Simulation summary

Calculations on ThMn2Fe3 (P6mm) with r²SCAN yield a calculated energy band gap of 0.00 eV.
With PBE+D3(BJ), we obtain for a 2D form of Ge2CO2 (I-4m2) (5 layers) an energy of cleavage of 0.39 J/m².
Calculations on silver hexachloroplatinate(IV) (Ag2PtCl6) (Fm-3m) with GGA-PBEsol (remark: doubtful) yield a direction-averaged optical dielectric constant of 5.085 and a long-wavelength index of refraction (isotropic average) of 2.255.
With MACE-MPA-0 (machine-learned potential), we obtain for zincite (zinc monoxide) (+1.5% uniaxial strain along [0001]) a cell volume per atom of 12.5 Å³ per atom. In experiments on unstrained ZnO (P63mc), the volume is 11.90 Å³/atom (293 K, diffraction).
With PBE0@PBE, we obtain for Se_{Te} in sphalerite-type cadmium(II) telluride (1 in 16) a calculated largest gap near E_F of 1.909 eV and a calculated E_gap (HOMO-LUMO) of 1.909 eV. Measurements on undoped CdTe (F-43m) find a band gap of 1.49 eV (300 K).
Calculations on Rb5Co3O8 (Cc) with r²SCAN+U yield a D_calc of 4.09 g/cm³.
Calculations on BAs grown at 900 °C (anion share 1) with Be at a doping level of 10^18.25 cm⁻³ with VASP (PBEsol with hybrid band edges) yield a log10 of the p-type carrier density in 1/cm³ of 18.09, an acceptor ionisation energy of 0.0474 eV and a supersaturation Δμ of -0.462 eV.
With r²SCAN, from the optical spectrum, we obtain for Nb5Sb4 (I4/m) a plasma frequency of the conduction electrons of 2.72 eV.